[PBE] Co1 Ge1 La1 (space group P213, no. 198): net magnetic moment = 0.00 μB/atom
[PBE] Ca1 Fe3 O5 (space group Cmcm, no. 63): formation energy = -1.59 eV/atom
[PBE+D3(BJ)] Bi1 I6 Sb1 (space group R3, no. 146), freestanding sheet, 2-layer: computed smallest direct gap = 2.239 eV
[LDA] W2S3Se, sheet, +1% uniaxial strain along a shortest lattice vector: computed band gap = 1.79 eV
[MACE-MPA-0 (machine-learned potential)] D022 vanadium trialuminide, under uniaxial strain of -0.8% in the [110] direction: lowest optical phonon at the zone centre (negative if imaginary) = 199.4 cm⁻¹
[RPBE] As1 Ba1 Li1 (space group P-6m2, no. 187), (0001) in-plane biaxial strain of +2.4%: lowest optical phonon at the zone centre (negative if imaginary) = 69.36 cm⁻¹
[HSE06] Ca1 O3 Pt1 (space group P6322, no. 182): computed least direct gap = 4.15 eV, density = 6.83 g/cm³, energy above competing phases = 55 meV/atom
[LDA] alpha-cesium chloride, 6 GPa: shear modulus (Hill average) = 25.45 GPa, Young's modulus (Hill average) = 65.78 GPa, elastic constant C11 = 75.08 GPa, elastic constant C12 = 41.73 GPa, elastic constant C44 = 33.78 GPa; vs experiment: CsCl (CsCl type, Pm-3m) at ambient pressure: C12 = 9 GPa (298 K), C44 = 8.04 GPa (single crystal, 298 K, adiabatic); CsCl (Pm-3m) at ambient pressure: shear modulus = 10.1 GPa, C11 = 36.83 GPa (single crystal, 286 K); CsCl (cubic, Pm-3m) at ambient pressure: Young's modulus = 25 GPa (polycrystal, 293 K)
[PET-OMAD-S (machine-learned potential)] CsCl-type CaPd: volume = 20.8 Å³/atom
[r²SCAN] As1 F1 O2 (space group C2/m, no. 12): volume = 12.8 Å³/atom
[HSE06] Cs2ZnO2 (space group I4/mmm): computed band gap = 3.45 eV
[MACE-MPA-0 (machine-learned potential)] Lu2Co5RuB4 (space group Cmmm): volume = 11.1 Å³/atom
[GW (G0W0@r²SCAN)] RbSbO2 (space group C2/c): computed band gap = 4.14 eV
[r²SCAN+rVV10] platinum dibismuthide (PtBi2) (space group Fm-3m, no. 225): volume = 26.0 Å³/atom; vs experiment: PtBi2 (Pa-3): volume = 25.09 Å³/atom (diffraction)
[HSE06] Ag1 Cl1 O4 Pb4, freestanding sheet, -0.5% in-plane biaxial strain: computed smallest direct gap = 3.861 eV
[r²SCAN+rVV10] KB2F7 (space group C2): computed band gap = 8.91 eV